DFT (PBEsol) run on CaZn2Sb2 (P-3m1), +1% biaxial strain in the (0001) plane finished: volume = 25.1 Å3/atom [experiment: unstrained CaZn2Sb2 (P-3m1): volume = 25.50 Å³/atom (diffraction)]
DFT (PBEsol) run on Hf2NbC2N (P3m1) finished: compression modulus = 276 GPa
r2SCAN meta-GGA run on Sc2InN3 (P-3m1), +1% biaxial strain in the (10-10) plane finished: static dielectric constant ε0 = 45.7
r2SCAN meta-GGA run on LaMn2Al2 (I4/mmm) finished: volume = 21.1 Å3/atom
r2SCAN+U+rVV10 run on Mn3W2Cl12 (Cm) (remark: the magnetic order is undecided) finished: maximum local magnetic moment = 4.49 μB, saturation magnetic polarisation Js = 0.41 T
DFT (PBE) run on A15 Nb3Al (Pm-3n) finished: E_form = -0.18 eV atom⁻¹ [experiment: formation enthalpy = -77 kJ/mol, or -0.2 eV/atom (powder, 298 K, Knudsen effusion vapour pressure)]
DFT (PBEsol) run on TiTa2Al (P4/mmm) finished: volume = 16.6 Å3/atom
r2SCAN+rVV10 run on Li2MnSe2 (R-3m) finished: E_form = -1.17 eV atom⁻¹